First-principles data

## Ca<sub>3</sub>ZnSn<sub>2</sub> (space group P4/mmm, tetragonal)
PBEsol results
atomic volume: 25.9 Å3/atom

## As<sub>2</sub>Se<sub>2</sub>S (space group C2/m, monoclinic)
r²SCAN+rVV10 results
atomic volume: 23.8 Å3/atom

## C<sub>11</sub>H<sub>7</sub>N (space group P2<sub>1</sub>, monoclinic), under an applied pressure of 1.5 GPa
HSE06+D3 results
atomic volume: 9.2 Å3/atom
measured: C11H7N (P21) at ambient pressure: volume 10.20 Å³/atom (100 K, diffraction)

## ScCo<sub>2</sub>P<sub>2</sub> (space group I4/mmm, tetragonal)
r²SCAN results
atomic volume: 12.7 Å3/atom

## MnFe4Pt2Ni (space group Pm)
MACE-MPA-0 (machine-learned potential) results
atomic volume: 13.0 Å3/atom

## Mg<sub>2</sub>Sc<sub>2</sub>Ni (space group I4/mmm, tetragonal)
MACE-MPA-0 (machine-learned potential) results
atomic volume: 20.4 Å3/atom

## Zn<sub>2</sub>Pb<sub>2</sub>PBi<sub>2</sub>Sb (space group P1, triclinic)
PET-OMat-S (machine-learned potential) results
atomic volume: 33.0 Å3/atom

## C<sub>8</sub>H<sub>2</sub>O<sub>3</sub>Br<sub>2</sub> (space group P-1, triclinic)
r²SCAN+rVV10 results
atomic volume: 13.5 Å3/atom
measured: volume 14.32 Å³/atom (297 K, diffraction)